Computed values

According to r²SCAN, BaLaPt$_2$ (P2$_1$/m) has an E$_f$ of -1.08 eV/atom.
According to HSE06, AgHg2AsI2 (I-42d) has a computed direct band gap of 0.92 eV.
At the MS2 level, the Cd$_{Ga}$ defect (next to 1 Ga and 3 Te) in a sheet of ordered GaTe$_{0.5}$Se$_{0.5}$ (25% Cd doping) (remark: doubtful) shows a WF of 5.66 eV.
At the PBEsol level, rock-salt PbTe (Fm-3m) (at 3 GPa) (remark: without LO-TO splitting) shows a highest optical phonon frequency at Γ of 65 cm-1. Experiment gives PbTe (Fm-3m) at ambient pressure a highest zone-centre phonon of 31.69 cm⁻¹ (300 K, zone-centre TO phonon).
According to r²SCAN+U, Ba$_8$Mn$_{13}$Ge$_3$O$_{40}$ (P2/m) has an E$_f$ of -2.25 eV/atom.
According to r²SCAN+rVV10, KPO2F2 (Pnma) has a mass per unit volume of 2.64 g/cc, a decomposition energy (negative if stable) of 9 meV/atom and an atomization energy per atom of 4.73 eV/atom.
According to r²SCAN, ThRh$_3$B$_2$ (P6/mmm) (remark: the magnetic order is undecided) has a largest local moment of 0.12 μ_B, a saturation magnetisation μ_0M_s of 0.04 T, an absolute DOS spin polarization at E$_F$ of 12 % and an energy advantage of parallel spin alignment over the best alternative arrangement of 1.2 meV per magnetic atom.
At the r²SCAN level, ZnMnCrO$_4$ (C222$_1$) shows a V/N of 10.5 Å³ per atom.